Ba4SbTe2Br in I4/mmm
functional: PET-OMAD-S+D3(BJ) (machine-learned potential)
bulk elastic modulus: 32 GPa

CoAs2O4 in P42/mbc
functional: r2SCAN+U
bulk elastic modulus: 66 GPa

LaIrIn5 in P4/mmm
functional: r2SCAN
bulk elastic modulus: 77 GPa

L12 HfPt3 in Pm-3m
functional: PBEsol
bulk elastic modulus: 262 GPa

C20H20MnN2O8 in P-1
functional: r2SCAN+rVV10
bulk elastic modulus: 22 GPa

Zn2Pd3O8 in C2/m
functional: r2SCAN
bulk elastic modulus: 148 GPa

Lu2Mo4O15 in P21/c
functional: r2SCAN+U
bulk elastic modulus: 51 GPa

Nb4Pt4In3Ga in Pmm2
functional: r2SCAN+rVV10
bulk elastic modulus: 189 GPa

half-Heusler HfIrBi in F-43m
functional: r2SCAN+rVV10
bulk elastic modulus: 156 GPa

Ni6CuZn2 in C2/m
functional: r2SCAN
bulk elastic modulus: 190 GPa

GdAuO3 in Pbcm
functional: r2SCAN
bulk elastic modulus: 126 GPa

ScTaO4 in I-4m2
functional: PET-OMAD-S (machine-learned potential)
bulk elastic modulus: 172 GPa

Ga2Al3SeI9 in P1
functional: r2SCAN
bulk elastic modulus: 5 GPa

C54-TiSi2
functional: r2SCAN
bulk elastic modulus: 149 GPa
measured: bulk modulus = 148.9 GPa (single crystal, Hill average of Nakamura's measured elastic constants)

CaCd2Cl6 in Pnnm
functional: r2SCAN
bulk elastic modulus: 32 GPa

Pd7B3 in P63mc
functional: r2SCAN
bulk elastic modulus: 188 GPa